DFT results

According to r2SCAN+rVV10, Ba2Sb (space group P2_1/c) has a largest atomic moment of 0.05 μB and a magnetisation of 0.00 T. According to r2SCAN meta-GGA, Cu3MoO6 (space group P-1) (remark: the magnetic order is undecided) has a largest atomic moment of 0.62 μB and a magnetisation of 0.09 T. According to r2SCAN meta-GGA, BaLa9Al2N8 (space group P4mm) (remark: the magnetic order is undecided) has a largest atomic moment of 0.12 μB, a magnetisation of 0.02 T and a size of the spin polarisation at Fermi level of 4 %. At the r2SCAN meta-GGA level, perovskite YTiO3 (space group Pnma) shows a largest atomic moment of 0.65 μB, a magnetisation of 0.20 T and a lead of parallel spins over the best other order of 10 meV per magnetic atom. When YTiO3 (Pnma) is measured, the ordered moment is 0.77 μB (powder, for Ti, low temperature, neutron diffraction) and the net moment is 0.168 μB/atom (in a field of 7 T along the easy axis, at 5 K, by SQUID magnetometry, on a single crystal). According to r2SCAN meta-GGA, Y2MnRh5B2 (space group P4/mbm) has a largest atomic moment of 4.07 μB, a magnetisation of 0.00 T, a size of the spin polarisation at Fermi level of 0.00 % and a lead of parallel spins over the best other order of -6 meV per magnetic atom. At the r2SCAN+rVV10 level, NiAs2S4 (space group Fd-3m) (remark: the magnetic order is undecided) shows a largest atomic moment of 0.70 μB, a magnetisation of 0.10 T, a size of the spin polarisation at Fermi level of 78 % and a lead of parallel spins over the best other order of 2 meV per magnetic atom. According to r2SCAN meta-GGA, AlIr2O6 (space group Pbcn) has a largest atomic moment of 0.33 μB, a magnetisation of 0.11 T, a size of the spin polarisation at Fermi level of 19 % and a lead of parallel spins over the best other order of 10 meV per magnetic atom. According to r2SCAN meta-GGA, W2MoN5 (space group Cm) has a largest atomic moment of 1.19 μB, a magnetisation of 0.00 T and a lead of parallel spins over the best other order of -169 meV per magnetic atom.